Zn2NF [Pmc21] was studied in the Wannier-Mott model (on r2SCAN's masses and permittivity), where its a_exc (Wannier-Mott) equals 12.5 Å and its Wannier–Mott exciton Rydberg energy Ry* equals 0.131 eV.

Ag2AuCl5 [#2] was studied in r2SCAN, where its net magnetic moment μ equals 0.0 μ_B/atom.

Within r2SCAN, Li3Mg2SbTe2 [#160] is found to have a calculated energy band gap of 2.2 eV.

Within r2SCAN, SrSnO3 [Imma] is found to have a V/N of 13 Å³/atom. As measured, SrSnO3 (Pnma) has a volume of 13.07 Å³/atom (diffraction).

Within r2SCAN, BeSnF4 [#4] is found to have a hydrostatic charge constant (d_h) of 22.6 pC/N, a largest shear piezoelectric strain constant of 30.6 pC/N and a maximum thickness-shear electromechanical coupling coefficient k² of 20.5 %.

SrAg2ZrF8 [#139] was studied in r2SCAN, where its electronic part of the relative permittivity at the r²SCAN level equals 2.64.

Ra2CaCl6 [Fm-3m] was studied in r2SCAN+rVV10, where its net magnetic moment μ equals 0.0 μ_B/atom.

Within DD-RSH-CAM with spin-orbit coupling, Na2SbAsSe4 [#5] is found to have a calculated energy band gap of 1.0 eV.

Within PBEsol, ordered Hf0.5Ti0.5Si0.5Ge0.5 [#6] is found to have a density of electronic states g(E) within roughly 0.4 eV on either side of the Fermi level of 0.367 states/eV per atom.

Within PBEsol, zinc-blende aluminum arsenide [#216] (-3.6% [110] uniaxial strain) is found to have a V/N of 23 Å³/atom. Experiment gives unstrained AlAs (F-43m) a volume of 22.67 Å³/atom (diffraction).

Within r2SCAN+rVV10, PbSnTe2 [#166] is found to have a formation energy per atom of -0.4 eV/atom.

Within PBEsol, hexagonal lanthanum(III) chloride (biaxially strained by -4.5% in the (0001) plane) is found to have a softest optical mode frequency at q = 0 (negative if unstable) of 82.96 cm⁻¹, a κ_l,avg (300 K) of 2.866 W m-1 K-1, a lattice thermal conductivity perpendicular to the c axis at 300 K of 2.301 W m-1 K-1, a κ_L,c(300 K) of 3.996 W m-1 K-1 and an average lattice thermal conductivity of the isotopically pure crystal at 300 K of 2.890 W m-1 K-1.

Within PBE, VMoN2 [#187] is found to have a calculated energy band gap of 0.0 eV.

NbTiMo2 [#225] was studied in PBEsol, where its B_0 equals 208 GPa.

CaZnSbH [P4/nmm] was studied in r2SCAN, where its ρ_calc equals 4.90 g/cc and its decomposition energy ΔE_d (compound minus competing phases) equals 51 meV atom⁻¹.

Within r2SCAN, averaged at 300 K, TlCuHfSe3 [#63] is found to have an average effective mass of holes of 0.54 m₀.

B1 potassium bromide was studied in PBE (remark: without LO-TO splitting), where its maximum zone-center phonon frequency (no LO-TO splitting) equals 101 cm⁻¹. When KBr (Fm-3m) is measured, the highest zone-centre phonon is 115 cm⁻¹ (film, far-infrared transmission).

2H-copper gallium oxide [#194] was studied in PBEsol, where its formation energy per atom equals -1.4 eV/atom.

Within r2SCAN+rVV10, Ba(NO2)I [Pnma] is found to have a calculated direct gap E_g^dir of 2.27 eV.

Within HSE06, cation-ordered orthorhombic zinc titanium nitride is found to have a calculated energy band gap of 3.5 eV.

BaPdH3 [Cmcm] was studied in r2SCAN, where its V/N equals 15 Å³/atom.

rock-salt titanium mononitride [#225] was studied in optB88-vdW, where its density of electronic states g(E) within roughly 0.2 eV on either side of the Fermi level equals 0.433 states/eV per atom, its mean Fermi velocity ⟨v_F⟩ equals 6.853 10⁵ m/s, its free-carrier plasma energy averaged over all directions equals 7.567 eV and its bulk resistivity × MFP, directional mean equals 6.064 10⁻¹⁶ Ω m². Measurements on TiN (Fm-3m) find a plasma energy of 7 eV.

Na5Mg [#189] was studied in LDA, where its V/N equals 31 Å³/atom.

Within optB86b-vdW, CCl4 [P-43m] is found to have a net magnetic moment μ of 0.0 μ_B/atom.

Within r2SCAN, La2Mn2Si2C [#12] is found to have a ρ_calc of 5.75 g/cc, a decomposition energy ΔE_d (compound minus competing phases) of 12 meV atom⁻¹, a cohesive energy of 5.02 eV/atom and a DOS(E_F) of 0.17 per eV per atom.

Within r2SCAN hyperfine tensors in a cluster-correlation expansion, the NV⁻ center with Sn at a back site in 3C-SiC with 2.1% ¹³C and 2.4% ²⁹Si under (0, 0, +1)% strain is found to have a spin dephasing time T_2* of 0.656 µs and a spin coherence time T_2 of 1.54 ms.

alpha-lithia ((001) plane strained biaxially by +2%, remaining dimensions unchanged) was studied in PBE, where its calculated energy band gap equals 4.6 eV. In the lab, unstrained Li2O (Fm-3m) shows a band gap of 8.0 eV (single crystal).

Within r2SCAN+U, Cs3Mo2F9 [R3m] is found to have a calculated direct gap E_g^dir of 4.81 eV.

AlSb [F-43m] (-1.5% uniaxial strain along [001]) was studied in SCAN, where its energy relative to the unstrained structure equals 1.046 meV atom⁻¹ and its tension-positive uniaxial stress equals -0.871 GPa.

Within PBEsol on HSE06 bands + SOC, ordered Cd0.5Zn0.5Se [#115] (-2% [001] uniaxial strain) is found to have a one-third of the trace of the electron mobility tensor at 300 K of 746.4 cm²/Vs, an electron mobility μ_e in the loading direction at T = 300 K of 724.7 cm²/Vs, an electron mobility μ_e at 300 K averaged over directions normal to the stress axis of 757.2 cm²/Vs, a μ_h (300 K, directional average) of 57.41 cm²/Vs, a hole mobility along the stress direction at 300 K of 50.58 cm²/Vs and an average hole mobility perpendicular to the stress at 300 K of 60.83 cm²/Vs.

K2Ge3O7 [#15] was studied in HSE06, where its calculated direct gap E_g^dir equals 4.81 eV.

Within r2SCAN+U, Lu2CoRuO6 [P21/m] is found to have a largest atomic magnetic moment of 2.51 μ_B, a saturation magnetisation μ_0M_s of 0.00 T and an energy by which FM order is favored over the best competing order of -35 meV per magnetic atom.